Ni2Sn3 (P6_3/mmc, hexagonal); DFT (r2SCAN); mean interband ε2 from 800 to 2500 nm: 28
NaHF2(01-12) covered by TeO3(01-12); r²SCAN+rVV10 with HSE06 band edges; valence offset (film less substrate): 0.50 eV; conduction offset (film less substrate): -5.76 eV
SrCa7Mn5Ti3O24 (Cm, monoclinic); r²SCAN+U; energy above hull: 22 meV/atom; density: 4.52 g/cm³
Ni5Au (Cmmm); DFT (r2SCAN); calculated band gap with spin-orbit coupling: 0.00 eV
sodium ferrite (Pna2_1, orthorhombic); r²SCAN+U; volume: 13.6 Å³/atom; vs observed: volume 13.60 Å³/atom (diffraction)
PrLuSe3 (Cmcm, orthorhombic); r²SCAN+rVV10 shifted to the HSE06 gap; refractive index at 589 nm (along a): 3.23; refractive index at 589 nm (along b): 3.07; refractive index at 589 nm (along c): 3.01
M'-type gadolinium tantalate; hybrid DFT (HSE06); lowest optical phonon at the zone centre (negative if imaginary): 105.0 cm⁻¹
Sc8InS4 (I4/m, tetragonal); DFT (r2SCAN); nearest neighbours (Sc–S): 2.49 Å; nearest neighbours (Sc–In): 3.16 Å